{"compound": "Mn₂F₅", "space_group": "C2/c, no. 15", "method": "HSE06", "largest unsigned sphere-projected magnetic moment among manganese sites [Bohr magnetons]": 3.80}
{"compound": "Au₂F₅", "space_group": "C2/c, no. 15", "method": "r2SCAN shifted to the HSE06 gap", "n(589 nm) nearly ⊥ bc": 0.34, "refractive index at 589 nm at 3° to the c axis": 2.04, "refractive index along the b axis at 589 nm": 2.13}
{"compound": "epsilon-Cu₃Sn", "space_group": "Pmmn, no. 59", "system": "(001) plane strained biaxially by -0.8%", "method": "r2SCAN", "mean atomic volume [Å³ per atom]": 14.0, "expt.": "unstrained Cu3Sn (Pmmn): volume = 14.05 Å³/atom (diffraction)"}
{"compound": "NaBr", "space_group": "P4₂/mnm, no. 136", "method": "PBEsol", "lowest zone-centre optic mode frequency (negative when imaginary) [cm⁻¹]": 14.47, "one-third of the trace of the high-frequency dielectric tensor": 2.281, "n_avg (long-wavelength limit, mean over directions)": 1.510, "refractive index difference ne − no": -0.001, "expt.": "NaBr (Fm-3m): electronic permittivity = 2.59, refractive index = 1.6412 (at 589.3 nm)"}
{"compound": "CsTl₃Sn₄S₆", "space_group": "P2₁, no. 4", "method": "r2SCAN+rVV10", "mean atomic volume [Å³ per atom]": 29.1}
{"compound": "Sc₂Pd₃Sn", "space_group": "P-3m1, no. 164", "method": "r2SCAN", "bulk elastic modulus [GPa]": 130}
{"compound": "Zr₂CO", "space_group": "C2/c, no. 15", "method": "r2SCAN", "E_f [eV atom⁻¹]": -1.95}
{"compound": "Ni₄CuAgPb₂", "space_group": "Pmm2, no. 25", "system": "1/1 SL", "method": "MACE-MPA-0 (machine-learned potential)", "mean atomic volume [Å³ per atom]": 15.0}
{"compound": "Y₂PdGe₂", "space_group": "P4/mbm, no. 127", "system": "(100) face, t_film = 13.5 Å", "method": "r2SCAN", "density of states within about 0.2 eV of the Fermi energy [states/eV per atom]": 0.537}
{"compound": "RbTmO₂", "space_group": "R-3m, no. 166", "system": "Mg(Tm)", "method": "r2SCAN with HSE06 band edges", "zero-phonon line for electron capture in charge state 0 [eV]": 4.00, "relaxation energy for electron capture in charge state 0 [eV]": 1.23, "mean phonon energy of the q → q − 1 electron-capture transition with q = 0 [meV]": 46, "lower-bound Huang-Rhys factor for capture of an electron by the defect with charge 0": 26.9, "classical ΔEb for nonradiative electron capture at charge 0 [eV]": 1.56, "luminescence band maximum for radiative capture of an electron by the defect with charge 0 [eV]": 2.77}
{"compound": "wolframite-type NiMoO₄", "system": "vacancy-mediated O self-diffusion, ion charge: -2, path: the easiest", "method": "r2SCAN+U on a learned potential's paths", "barrier height for migration [eV]": 1.05}
{"compound": "Rh2O3(II)-type In₂O₃", "system": "+4.5% (001) biaxial strain, out-of-plane dimension fixed", "method": "r2SCAN", "lowest zone-centre optic mode frequency (negative when imaginary) [cm⁻¹]": 90.08}
{"compound": "Ca₄CdO₅", "space_group": "I4/mmm, no. 139", "method": "r2SCAN", "mean atomic volume [Å³ per atom]": 13.6}
{"compound": "PbAlTeO₆", "space_group": "P-31c, no. 163", "method": "r2SCAN", "real part of the relative permittivity at 633 nm": 4.1, "Im(ε) at 633 nm": 1.2}
{"compound": "Cu₄Au₃Al₄", "space_group": "I4/mmm, no. 139", "method": "r2SCAN", "density of states at the Fermi energy [per eV per atom]": 0.22}
{"compound": "luzonite-type In₃GaAs₄", "space_group": "P-43m, no. 215", "system": "Vac(As), under the most favorable growth conditions for the defect", "method": "r2SCAN+rVV10 with HSE06 band edges", "defect formation energy with EF halfway between the VBM and CBM [eV]": 1.89}
{"compound": "Ca₃Ga", "space_group": "P4₂/n, no. 86", "method": "r2SCAN", "density of states at the Fermi energy [per eV per atom]": 0.54}
{"compound": "CoPO₄", "space_group": "I-4, no. 82", "method": "r2SCAN+U", "Vzz at the Co nucleus [×10²¹ V/m²]": 18.2, "electric field gradient asymmetry η at the cobalt nucleus": 0.00, "magnitude of CQ(Co) [MHz]": 184, "position of the highest-frequency peak in the cobalt NQR spectrum [MHz]": 39.5, "Vzz at the P nucleus [×10²¹ V/m²]": -0.31, "electric field gradient asymmetry η at the phosphorus nucleus": 0.00}
{"compound": "GaAlSb₂", "space_group": "P-4m2, no. 115", "system": "holes", "method": "r2SCAN + spin-orbit coupling", "remark": "The undoped crystal's own electrons and holes change the coefficient by 10 μV/K or more up to 10¹⁸ per cm³ at 600 K and up to 10¹⁹ at 900 K, and the second set's often at heavier doping and lower temperature too. Those values hang on the gap, and on giving electrons and holes the same relaxation time. r2SCAN usually makes a gap too narrow. HSE06 gives these bands a gap of 0.86 eV", "maximum PF/τ at 600 K with a Seebeck coefficient of at least 100 μV/K in magnitude [×10¹⁰ W/(m K² s)]": 16, "maximum PF/τ at 900 K with a Seebeck coefficient of at least 100 μV/K in magnitude [×10¹⁰ W/(m K² s)]": 36}
{"compound": "Ca₃Mg₃Zn₂", "space_group": "P-62m, no. 189", "method": "r2SCAN", "mean atomic volume [Å³ per atom]": 26.9}
{"compound": "Na₂Hg₃S₄", "space_group": "Pbca, no. 61", "method": "r2SCAN shifted to the HSE06 gap", "static index of refraction (electronic only)": 2.43, "ion-clamped dielectric constant": 5.90, "index of refraction n for 589 nm light": 2.68, "zero-frequency electronic birefringence Δn(0)": 0.232, "double refraction for 589 nm light": 0.313, "optical absorption edge at 1 μm⁻¹ (direct transitions only) [eV]": 2.27}
{"compound": "LiNdGe₂", "space_group": "Pnma, no. 62", "method": "r2SCAN", "bulk elastic modulus [GPa]": 62}
{"compound": "Nd₃BeCrS₇", "space_group": "P6₃, no. 173", "system": "300 K", "method": "r2SCAN", "median group velocity vg of the heat carriers in the most thermally resistive direction [km/s]": 1.8, "median relaxation time of heat-carrying phonons along the lowest-κ direction [ps]": 21}
{"compound": "ScCo4Ge2", "space_group": "P42/mnm", "method": "r2SCAN + spin-orbit coupling", "orbital moment per Co atom (M ∥ c) [Bohr magnetons]": 0.079, "orbital moment per Co atom (M ∥ a) [Bohr magnetons]": 0.059}